DFT results

When silver iron sulfide (AgFeS$_{2}$) (P1, no. 1) is calculated with r²SCAN, the E$_{form}$ is -0.40 eV per atom.

When Pd$_{4}$SbTe$_{7}$ (P3m1, no. 156) is calculated with vdW-DF-cx, the E$_{form}$ is -0.34 eV per atom.

When ZrPtPb (F$\bar{4}$3m, no. 216) is calculated with GGA-PBE, the E$_{form}$ is -0.72 eV per atom.

We ran r2SCAN+rVV10 on LaRhBi (F-43m) and found that its E$_{form}$ is -0.81 eV per atom.

When NH$_{4}$GaF$_{3}$ (Fm$\bar{3}$m, no. 225) is calculated with r2SCAN+D4, the E$_{form}$ is -1.47 eV per atom.

When MoNi8 (P-31m) is calculated with GGA-PBE, the E$_{form}$ is -0.03 eV per atom.

When PbBiO (P2$_{1}$/m, no. 11) is calculated with rev-vdW-DF2, the E$_{form}$ is -0.74 eV per atom.

When LaRu2GeP (I4mm) is calculated with optB86b-vdW, the E$_{form}$ is -0.89 eV per atom.

We ran r²SCAN on LuSnSbO$_{6}$ (P2$_{1}$/c, no. 14) and found that its E$_{form}$ is -2.31 eV per atom.

We ran r²SCAN on ZnFe$_{2}$ReO$_{6}$ (R3, no. 146) and found that its E$_{form}$ is -1.58 eV per atom.

When VFe$_{2}$BeB$_{4}$ (Pmmm, no. 47) is calculated with GGA-PBE, the E$_{form}$ is -0.49 eV per atom.

When barium cyanate (BaC$_{2}$O$_{2}$N$_{2}$) (R$\bar{3}$c, no. 167) is calculated with r2SCAN+rVV10, the E$_{form}$ is -1.41 eV per atom.

When La$_{2}$Co$_{3}$Zn$_{14}$ (R$\bar{3}$m, no. 166) is calculated with r²SCAN, the E$_{form}$ is -0.23 eV per atom.

When Sc2GaAs (Cmcm) is calculated with r²SCAN, the E$_{form}$ is -1.13 eV per atom.

We ran r²SCAN on Th$_{3}$Ru (Cmcm, no. 63) and found that its E$_{form}$ is -0.33 eV per atom.

We ran r2SCAN+rVV10 on Cs$_{4}$CdP$_{2}$ (R$\bar{3}$m, no. 166) and found that its E$_{form}$ is -0.47 eV per atom.

When mercuric bromide (HgBr$_{2}$) (Pbcn, no. 60) is calculated with r2SCAN+rVV10, the E$_{form}$ is -0.52 eV per atom. Measurements on HgBr2 (Cmc21) find a formation enthalpy of -40.6 kcal/mol, or -0.587 eV/atom (298 K).

When Zr$_{2}$AsN (R$\bar{3}$m, no. 166) is calculated with r²SCAN, the E$_{form}$ is -1.47 eV per atom.

We ran GGA-PBEsol on B2 LaZn and found that its E$_{form}$ is -0.28 eV per atom. Measurements on LaZn (Pm-3m) find a formation enthalpy of -0.311 eV per atom (at 298 K, by solution calorimetry in tin).

When Zr$_{3}$IrC (Cmcm, no. 63) is calculated with r²SCAN, the E$_{form}$ is -0.84 eV per atom.

When La$_{4}$O$_{5}$ (P$\bar{3}$m1, no. 164) is calculated with r²SCAN, the E$_{form}$ is -3.38 eV per atom.

We ran optB88-vdW on LiMgRh (P$\bar{6}$m2, no. 187) and found that its E$_{form}$ is -0.25 eV per atom.

We ran r2SCAN+rVV10 on Na$_{2}$Ni$_{2}$Pd$_{3}$S$_{6}$ (Immm, no. 71) and found that its E$_{form}$ is -0.65 eV per atom.

When RbVNiAs$_{2}$ (P4/nmm, no. 129) is calculated with r²SCAN, the E$_{form}$ is -0.50 eV per atom.

We ran HSE06+D3 on K$_{2}$(NO$_{2}$)Cl (Pmc2$_{1}$, no. 26) and found that its E$_{form}$ is -1.37 eV per atom.

When LaNiIn (P$\bar{6}$2m, no. 189) is calculated with r²SCAN, the E$_{form}$ is -0.50 eV per atom.

We ran GGA-PBEsol on LiMgRhZn (F$\bar{4}$3m, no. 216) and found that its E$_{form}$ is -0.36 eV per atom.

When AcBiTe (I4/mmm, no. 139) is calculated with optB86b-vdW, the E$_{form}$ is -1.24 eV per atom.

We ran r²SCAN on YbMgC$_{3}$ (C2/m, no. 12) and found that its E$_{form}$ is -0.14 eV per atom.

When CsRhCl$_{3}$ (Pm$\bar{3}$m, no. 221) is calculated with r2SCAN+rVV10, the E$_{form}$ is -1.36 eV per atom.

When LiRhSiO₄ (P4₁22, No. 91) is calculated with r²SCAN, the E$_{form}$ is -2.07 eV per atom.

When RbCoS2 (I-42d) is calculated with r²SCAN, the E$_{form}$ is -0.79 eV per atom.